DFT results

optB86b-vdW run on gray arsenic in R-3m, rhombohedral finished: calculated electronic band gap = 0.00 eV [lab value: As (amorphous): band gap 1.18 eV (300 K)]
DD-RSH-CAM with spin-orbit coupling run on Li3Ta8Os3Ir5Sn5Ge3 in Pmm2, orthorhombic finished: calculated electronic band gap = 0.89 eV
hybrid DFT (HSE06) run on In3Al2P5 in Cm, (010) surface, 8.1 Å film finished: calculated electronic band gap = 2.12 eV [lab value: In3Al2P5 (alloy, P63mc): band gap 2.23 eV (nanostructure, 300 K, photoluminescence)]
r2SCAN+rVV10 run on TlAcI in P-3m1, trigonal finished: calculated electronic band gap = 0.47 eV
hybrid DFT (HSE06) run on TlGe2VBr8 in P-3, trigonal finished: calculated electronic band gap = 2.17 eV
DFT (LDA) run on B2Cl3I3 in Pm, monoclinic, at p = 4.5 GPa finished: calculated electronic band gap = 2.07 eV
hybrid DFT (HSE06) run on IrPdCuSn in F-43m, cubic finished: calculated electronic band gap = 0.00 eV
hybrid DFT (HSE06) run on barium hexafluorogermanate in R-3m, rhombohedral finished: calculated electronic band gap = 8.65 eV
hybrid DFT (HSE06) run on Ca3CoScO6 in R-3c finished: calculated electronic band gap = 4.62 eV
r2SCAN+rVV10 run on Y2RhGa3 in Cm, monoclinic finished: calculated electronic band gap = 0.00 eV
hybrid DFT (HSE06) run on LiCaNpO5 in C2/c finished: calculated electronic band gap = 2.96 eV
mBJ run on B3NP2 in Imm2, orthorhombic, +3.6% [001] uniaxial strain, lateral dimensions fixed finished: calculated electronic band gap = 1.57 eV
DFT (LDA) run on Au3AgIn5 in I-4m2, tetragonal finished: calculated electronic band gap = 0.00 eV
DFT (r2SCAN) run on barium nitridoborate in P212121, orthorhombic finished: calculated electronic band gap = 2.88 eV
hybrid DFT (HSE06) run on C14H18O12S2Zn in P-1, triclinic finished: calculated electronic band gap = 3.70 eV
PBEsol+DMFT run on Ti3Co2 in P4/mmm, tetragonal finished: calculated electronic band gap = 0.00 eV
hybrid DFT (HSE06) run on fluorite-type strontium chloride finished: calculated electronic band gap = 6.67 eV [lab value: band gap 7.5 eV (Cl K and L2)]
HSE12 run on ScZn2SbO6 in R3 finished: calculated electronic band gap = 5.01 eV
hybrid DFT (HSE06) run on Ca7InV8O16 in C2 finished: calculated electronic band gap = 1.87 eV
B3LYP run on WOCl4 in I4 (remark: it relaxed far from the starting structure) finished: calculated electronic band gap = 3.39 eV
HSE06+D3 run on nickel phosphorus trisulfide in C2/m, monoclinic (remark: D3 may have made this false) finished: calculated electronic band gap = 2.94 eV [lab value: optical gap 1.8 eV (roughly, the onset of absorption above weak d–d peaks, between 10 and 400 K, by spectroscopic ellipsometry, on a single crystal)]
HSE06+D3 run on CoC4N2H8O4 in C2/m, monoclinic, ultrathin sheet, 1L (remark: doubtful: two programs disagree under rVV10) finished: calculated electronic band gap = 4.22 eV
rMS-RPBEl run on LaY2In3 in P4/mmm, tetragonal finished: calculated electronic band gap = 0.00 eV
DFT (r2SCAN) run on Ti3Fe2Ni in P4/mmm finished: calculated electronic band gap = 0.00 eV